First-principles data

TlIn2PaBr8 [P2/m] was studied in r²SCAN+rVV10 shifted to the HSE06 gap, where its computed optical absorption onset relative to Eg equals 0.24 eV, its direct optical absorption onset E_onset at 10 μm⁻¹ equals 2.01 eV, its direct optical absorption coefficient α at λ = 589 nm equals 7.1 per μm and its ideal solar cell efficiency for a 0.5 μm thick absorber with direct absorption only equals 23.3 %. Within HSE06, BaAs2O6 [C2/c] is found to have a high-frequency dielectric constant of 3.06, a refractive index n of 1.75, a Δn of 0.129, a reflectivity below the band gap of 0.074 and an electronic part of the polarisability (αel) of 12.5 Å³ per formula unit. Within HSE03, Fe3SnTe2 [P63/mmc] is found to have a net magnetic moment μ of 1.45 Bohr magnetons per atom. Within r2SCAN, TiAl3-type Pd3In [I4/mmm] is found to have a bulk elastic modulus of 161 GPa. Ba2AgCuTe2F2 [P-4m2] was studied in r2SCAN, where its ab-plane effective electron mass equals 0.27 m_e and its c-axis electron effective mass equals 1.1 m_e. geikielite (magnesium titanium trioxide) (+3% biaxial strain in the (11-20) plane) was studied in r²SCAN+D3(BJ)-ATM, where its mean electronic dielectric constant ε∞ equals 4.355 and its isotropically averaged refractive index n(λ → ∞) equals 2.087. In experiments on unstrained MgTiO3 (geikielite (hexagonal), R-3), the refractive index is 2.19 (mean index). WNi8 [I4/mmm] was studied in r2SCAN (remark: metallic, and in good metals electrons carry most of the heat), where its K/G equals 2.40, its longitudinal speed of sound equals 5.84 km/s, its transverse sound velocity equals 3.02 km/s, its Debye sound velocity vD equals 3.38 km/s, its θD equals 454 K and its minimum lattice thermal conductivity equals 1.3 W m⁻¹ K⁻¹. Within HSE06, Sr3B2S6 [C2/c] is found to have a computed smallest direct gap of 3.35 eV and a computed band gap in the presence of spin-orbit coupling of 3.30 eV. ZrPt6In [P4/mmm] was studied in r2SCAN (remark: metallic, and in good metals electrons carry most of the heat), where its K/G equals 2.76, its longitudinal speed of sound equals 4.36 km/s, its transverse sound velocity equals 2.16 km/s, its Debye sound velocity vD equals 2.42 km/s, its θD equals 285 K and its minimum lattice thermal conductivity equals 0.75 W m⁻¹ K⁻¹. Within r²SCAN+rVV10, C9H10Cl2N2 [P-1] is found to have an E above hull of 193 meV/atom, an E_coh of 4.77 eV per atom and a ρ_calc of 1.56 g/cm^3. Within r2SCAN, Mg2CuAu5 [Pbam] is found to have a ρ × λ (worst axis) of 11.1 ×10⁻¹⁶ Ω m². Cobalt replacing lithium in beta-LiAsSe2 (in the growth that favours it most) was studied in r²SCAN with HSE06 band edges (remark: further charges may be stable), where its E_f(q = +3, EF = E_VBM) equals 0.40 eV, its E_f(q = +2, EF = E_VBM) equals -0.06 eV, its E_f(q = +1, EF = E_VBM) equals 0.04 eV and its E_f(q = 0, EF = E_VBM) equals 1.15 eV. Sc3Sb2Se [P-3m1] was studied in r2SCAN, where its bulk elastic modulus equals 74 GPa. Within r2SCAN, CrB-type manganese monoboride is found to have an a-axis lattice constant of 2.972 Å, a b-axis lattice constant of 7.623 Å and a lattice constant c of 2.945 Å. As measured, MnB (Cmcm) has a = 3.01, b = 7.639, c = 2.942 Å (single crystal, single-crystal X-ray diffraction, on the paper's own axes). Ba4In6O13 [Iba2] was studied in r²SCAN + SOC (remark: The undoped crystal's own electrons and holes change the coefficient by 10 μV/K or more up to 10¹⁸ per cm³ at 900 K, and the second set's often at heavier doping and lower temperature too. Those values hang on the gap, and on giving electrons and holes the same relaxation time. r2SCAN usually makes a gap too narrow. HSE06 gives these bands a gap of 1.65 eV), where its intrinsic a-axis thermopower at 600 K equals -159 μV K⁻¹, its intrinsic a-axis thermopower at 900 K equals -110 μV K⁻¹, its Seebeck coefficient along b at zero doping and T = 600 K equals -854 μV K⁻¹, its Seebeck coefficient along b at zero doping and T = 900 K equals -612 μV K⁻¹, its thermoelectric power of the undoped crystal parallel to the c axis at 600 K equals -99 μV K⁻¹ and its thermoelectric power of the undoped crystal parallel to the c axis at 900 K equals -60 μV K⁻¹. MgFeTi4O10 [Amm2] (at 600 K) was studied in r²SCAN+U, where its lattice contribution to the thermal conductivity parallel to a equals 3.6 W m⁻¹ K⁻¹, its lattice thermal conductivity κl in the b direction equals 4.5 W m⁻¹ K⁻¹ and its phonon thermal conductivity parallel to c equals 4.2 W m⁻¹ K⁻¹. The (10-10) surface of Li4Pd3Ga [R-3m] was studied in r2SCAN, where its surface energy per unit area equals 1.08 J/m². ordered Sr3Sb1.5P0.5 [P21/c] was studied in r²SCAN+rVV10, where its stiffness coefficient c11 equals 48.6 GPa, its stiffness coefficient c12 equals 26.9 GPa, its stiffness coefficient c13 equals 19.2 GPa, its stiffness coefficient c22 equals 66.6 GPa, its stiffness coefficient c23 equals 21.3 GPa and its stiffness coefficient c33 equals 42.4 GPa. TaNb2N3 [P4/mmm] was studied in r2SCAN (remark: doubtful: the cell and its end members may not have kept one structure), where its excess enthalpy over a mechanical mixture of Pm-3m NbN and Pm-3m TaN equals -4.819 meV/atom. Rb2AcBiS4 [P2/m] was studied in MACE-MPA-0 (machine-learned potential) (remark: without LO-TO splitting), where its highest-frequency Γ mode without LO–TO splitting equals 244 1/cm. C11H14N2OS [P-1] was studied in r²SCAN+rVV10 shifted to the HSE06 gap, where its direct optical absorption onset E_onset at 1 μm⁻¹ equals 4.16 eV, its computed optical absorption onset relative to Eg equals 0.04 eV, its direct optical absorption onset E_onset at 10 μm⁻¹ equals 4.60 eV, its direct optical absorption coefficient α at λ = 589 nm equals 0.00 per μm and its ideal solar cell efficiency for a 0.5 μm thick absorber with direct absorption only equals 0.0 %. Within HSE06, interstitial chromium next to substitutional carbon in elemental silicon is found to have a pair binding energy (energy cost of separating the pair) for Fermi energy at the valence band edge of -0.21 eV, a pair binding energy (energy cost of separating the pair) for Fermi energy at mid-gap of -0.21 eV, a pair binding energy (energy cost of separating the pair) for Fermi energy at the conduction band edge of 0.33 eV and a pair binding energy (energy cost of separating the pair) for neutral pair from neutral constituents of 0.32 eV. Ba6Ca7 [R-3m] was studied in r2SCAN, where its shortest Ca–Ca bond length equals 3.86 Å, its shortest Ba–Ba bond length equals 4.02 Å and its shortest Ba–Ca distance equals 4.28 Å. Ba2YInS5 [Cmc21] (at 300 K) was studied in r²SCAN+rVV10, where its median speed of the phonons responsible for heat conduction along the hardest heat-flow direction equals 1.5 km/s and its median lifetime of heat-carrying phonons along the direction of lowest thermal conductivity equals 17 ps. Within v2-sregTM, the (100) surface of Ca2Ir2Ni [Immm] (10.8 Å film) (remark: doubtful) is found to have an average DOS within approximately ±0.2 eV of the Fermi level of 0.759 states/eV per atom. C3H7ClOSn [P21/c] was studied in r²SCAN+rVV10 shifted to the HSE06 gap, where its RI (long-wavelength limit) equals 1.80, its high-frequency dielectric constant equals 3.22, its refractive index at 589 nm equals 1.84, its birefringence in the long-wavelength limit equals 0.044, its Δn(589 nm) equals 0.054 and its Abbe number equals 25. Within r2SCAN, delta′-dititanium nitride is found to have a ρ_calc of 4.83 g/cm^3, an E_coh of 6.16 eV per atom and a N(EF) of 0.406 per eV per atom. As measured, Ti2N (P42/mnm) has a density of 4.91 g/cm³ (X-ray density). Within r²SCAN shifted to the HSE06 gap, Li2BaS2 [I4/mmm] is found to have a RI (long-wavelength limit) of 2.14, a high-frequency dielectric constant of 4.56, a refractive index at 589 nm of 2.22, a birefringence in the long-wavelength limit of 0.005, a Δn(589 nm) of 0.010 and an Abbe number of 18. amorphous Hf-Ti-La-O (cation ratio Hf:Ti:La = 50:45:5) was studied in r²SCAN with HSE06's shift (remark: a learned potential made the glass), where its computed Tauc optical gap equals 4.20 eV and its refractive index at 633 nm equals 2.216. Positive charge carriers (holes) in Ca2Ga2O5 [Ima2] was studied in r²SCAN + SOC, where its thermopower at room temperature for a doping level of 1e+18 cm⁻³ equals 607 μV K⁻¹, its thermopower at room temperature for a doping level of 1e+19 cm⁻³ equals 409 μV K⁻¹, its thermopower at room temperature for a doping level of 1e+20 cm⁻³ equals 211 μV K⁻¹ and its thermopower at room temperature for a doping level of 1e+21 cm⁻³ equals 45 μV K⁻¹. CaHf(PO4)2 [P-3m1] was studied in r2SCAN, where its conduction-band effective mass equals 0.72 m_e. Within r²SCAN+rVV10, AlSb [F-43m] (at 300 K) is found to have a phonon thermal conductivity (κph) of 56 W m⁻¹ K⁻¹, a phonon thermal conductivity of the isotopically pure crystal of 59 W m⁻¹ K⁻¹, a phonon thermal conductivity for a grain size of 100 nm of 17 W m⁻¹ K⁻¹, a phonon thermal diffusivity Dph of 44 mm²/s, a constant-volume volumetric heat capacity ρc_v of 1.29 MJ/(m³ K) and a heat-capacity-weighted anharmonic linewidth (% of frequency) of 0.18. Experiment gives it a thermal conductivity of 57 W/(m K) (zincblende, 298 K).